First-principles data

| crystal | symmetry | case | theory | remark | calculated bandgap [eV] | expt. |
|---|---|---|---|---|---|---|
| NaTl3Se4 | P4/mcc, #124 | - | HSE06 | - | 1.55 | - |
| TlTaCl6 | C2/c, #15 | - | G0W0 with spin-orbit coupling | - | 4.65 | - |
| wurtzite SiC | - | - | PBE0@PBE | - | 3.82 | band gap 3.33 eV (2H, indirect) |
| ScInAlN3 | P3m1, #156 | - | GW (G₀W₀@PBE) | - | 2.81 | - |
| KHgSnF6 | P1, #1 | - | HSE06 | - | 4.57 | - |
| ordered Hg0.25Zn0.75S0.75Se0.25 | P3m1, #156 | - | PBE | - | 0.74 | - |
| CaCd2P2 | P-3m1 | - | PBEsol | - | 0.89 | band gap 1.58 eV (powder, photoluminescence) |
| La2HfN2S2 | I4/mmm, #139 | - | PBE | - | 0.85 | - |
| Cs2LiAgPo2 | P-4m2, #115 | - | HSE06 | - | 1.44 | - |
| Rb2W4O13 | Pbcm, #57 | - | HSE06 | - | 3.50 | - |
| Mn3IrSi | P213, #198 | NSP calculation | PBE | - | 0.00 | - |
| AgBS3 | Cc, #9 | - | DD-r2SCANH with spin-orbit coupling | - | 2.61 | - |
| BaNd2PtO5 | P4/mbm, #127 | - | r2SCAN | 4f levels left out | 2.82 | - |
| Li3VS4 | P-43m | - | evGW0 | - | 4.55 | - |
| In2AsSeBr | Pmn21 | - | HSE06 | - | 1.55 | - |
| KInS2 | R-3m, #166 | - | WC | - | 1.94 | - |
| ScPt3B | P4mm, #99 | - | r2SCAN | - | 0.00 | - |
| SrTe3 | P-421m, #113 | - | HSE06 | - | 1.22 | - |
| Na2LiN | Fm-3m, #225 | - | HSE06 | - | 1.15 | - |
| rock-salt BaO | - | - | HSE06@PBE | - | 3.27 | band gap 4.2 eV (single crystal) |
| ZrOS | Pnma, #62 | - | DD-r2SCANH with spin-orbit coupling | - | 3.35 | - |
| RuPo2 | Pa-3, #205 | - | HSE06 | - | 0.56 | - |
| InGa2Al3As6 | Cm, #8 | (010) slab, d_slab = 18.3 Å | HSE06@PBE | - | 1.50 | - |
| PdAl2S4 | I4/m | - | r2SCAN+rVV10 | - | 2.02 | - |